{"compound": "Rb2TaPd3S6", "space_group": "Fmmm", "method": "r2SCAN", "intraband plasma frequency [eV]": 1.65, "vF,rms [×10⁵ m/s]": 2.33, "ρλ [×10⁻¹⁶ Ω m²]": 47.4, "ħω_p,min [eV]": 0.61, "plasma frequency along the direction where it is highest [eV]": 2.22, "product of resistivity and electron mean free path along the most favourable axis [×10⁻¹⁶ Ω m²]": 27.5}
{"compound": "Ba2SrPt2", "space_group": "P4/mbm", "method": "r2SCAN", "(ρλ)_max (worst transport axis) [×10⁻¹⁶ Ω m²]": 56.7}
{"compound": "Rh2ZnSi", "space_group": "P4/mmm", "method": "PBEsol", "average DOS within approximately ±0.2 eV of the Fermi level [states/eV per atom]": 0.344, "mean Fermi velocity ⟨vF⟩ [10⁵ m/s]": 5.498, "Voigt–Reuss–Hill shear modulus [GPa]": 76.05, "VRH Young's modulus [GPa]": 203.7, "elastic tensor component C11 [GPa]": 365.0, "elastic tensor component C12 [GPa]": 128.1}
{"compound": "hexagonal delafossite ScCuO2", "system": "uniaxial strain ∥ [0001]: +1.5%", "measured": "unstrained ScCuO2 (P63/mmc): a = 3.216, c = 11.408 Å (50 K, diffraction)", "method": "HSE06", "a-axis length [Å]": 3.215, "unit-cell parameter c [Å]": 11.57, "density [g/cm³]": 4.505, "average distance from each atom to its closest neighbor [Å]": 1.924, "shortest Cu nearest-neighbour distance [Å]": 1.856, "maximum first-shell bond length around copper [Å]": 1.856}
{"compound": "monolayer SnSe2 on HfTe2", "method": "r²SCAN+rVV10", "unrelaxed separation energy per unit area [J/m^2]": 0.233, "sheet-to-surface distance [Å]": 3.57, "contact work function [eV]": 4.88, "ΔE_vac on adding the sheet [eV]": 0.386}
{"compound": "ordered In0.5Ga0.5Te0.5Se0.5", "space_group": "P3m1", "method": "r²SCAN+rVV10", "B/G": 1.74, "longitudinal wave speed cL [km/s]": 2.90, "transverse acoustic velocity [km/s]": 1.65, "average sound velocity [km/s]": 1.84, "θ_Debye [K]": 176, "theoretical minimum κL [W m-1 K-1]": 0.36}
{"compound": "Ba2C2At", "space_group": "C2/c", "method": "r²SCAN+rVV10", "spectral position of the reflectivity minimum [nm]": 500, "R at the reflectance dip [%]": 8}
{"compound": "HfNb3", "space_group": "Immm", "method": "r2SCAN", "n(Hf 5d) per atom summed over filled states": 2.9, "Hf 5d-band center vs. EF (occupied states) [eV]": -1.59, "n(Nb 4d) per atom summed over filled states": 4.3, "Nb 4d-band center vs. EF (occupied states) [eV]": -1.56}
{"compound": "ScPtGaAl", "space_group": "Cmc21", "method": "r2SCAN", "volume per atom [Å^3/atom]": 17.0}
{"compound": "CsRbFeI4", "space_group": "P-1", "method": "r²SCAN+U+rVV10", "mean Fe spin magnetic moment including the spin polarization it induces [Bohr magnetons]": 4}
{"compound": "Co2PdAl3", "space_group": "P-3m1", "method": "vdW-DF2", "volume per atom [Å^3/atom]": 13.3}
{"compound": "GeTa2O6", "space_group": "Cc", "system": "interstitial tantalum (Ta_i), at the allowed chemical potentials that minimize its formation energy", "method": "r²SCAN with HSE06 band edges", "remark": "further charges may be stable", "formation energy at the VBM for charge state +5 [eV]": -4.65, "formation energy at the VBM for charge state +1 [eV]": 4.25}